DFT results

crystal  symmetry  system  theory  remark  result  experiment
ZnCeF6  Fm-3m, cubic  -  r²SCAN+U  -  density 3.64 g/cm³  -
HfMnO3  R32, rhombohedral  -  DFT (r2SCAN)  -  largest atomic moment 4.09 μB; magnetisation 0.00 T; lead of parallel spins over the best other order -53 meV per magnetic atom  -
TaMg2N3  Cc, monoclinic  -  r²SCAN+rVV10  -  magnetic moment 0.00 μB per atom  -
Al9Pt5Ni4  P-3m1, trigonal  -  DFT (PBE)  -  bulk modulus 170 GPa  -
MoNb2TiN4  R3m, rhombohedral  -  DFT (r2SCAN)  -  formation energy -1.20 eV per atom  -
delta-TiH2  Fm-3m  -  DFT (PBEsol)  -  volume 7.0 Å³ per atom  volume 7.42 Å³/atom (diffraction)
Ir3ThGe2  P6/mmm, hexagonal  -  r²SCAN+rVV10  -  density 15.23 g/cm³; energy above competing phases 57 meV/atom; cohesive energy 6.90 eV/atom; states at Fermi level 0.29 per eV per atom  -
SbAsO3  P213, cubic  -  DFT (PBE)  -  density 3.20 g/cm³; energy above competing phases 47 meV/atom; cohesive energy 4.21 eV/atom  -
zinc-blende boron phosphide  F-43m, cubic  under 10 GPa  revPBE  -  calculated band gap 1.15 eV  BP (F-43m) at ambient pressure: band gap 2.0 eV (298 K)
Y3AsS2  I4/mmm, tetragonal  -  r²SCAN, from the optical spectrum  -  plasma energy of the free electrons 5.20 eV  -
PdNiCl4  P21/m, monoclinic  -  r²SCAN+U+rVV10  -  calculated least direct gap 1.42 eV  -
MoSi2-type PdTi2  I4/mmm, tetragonal  ε_biax = +1.5% in the (001) plane  revPBE  -  density of states within about 0.2 eV of the Fermi level 0.672 states/eV per atom; mean Fermi velocity 3.956 10⁵ m/s; energy relative to the unstrained cell 3.705 meV/atom; mean in-plane stress, positive in tension 2.510 GPa  -
CrMn3AgSe5  P3m1, trigonal  -  DFT (r2SCAN)  -  density 5.11 g/cm³; energy above competing phases 58 meV/atom; cohesive energy 3.62 eV/atom  -
cesium titanium trichloride (CsTiCl3)  Pm-3m, cubic  -  DFT (PBEsol)  not the ground state  formation energy -1.71 eV per atom  CsTiCl3 (P63/mmc): formation enthalpy -245.7 kcal/mol
magnesium germanium nitride (MgGeN2)  P3m1, trigonal  ε_biax = -0.8% in the (0001) plane  DFT (PBEsol)  -  volume 11.8 Å³ per atom  -
V4Se4S5I4  P4/nmm  -  r²SCAN+rVV10  -  largest atomic moment 1.32 μB; magnetisation 0.00 T; lead of parallel spins over the best other order -45 meV per magnetic atom  -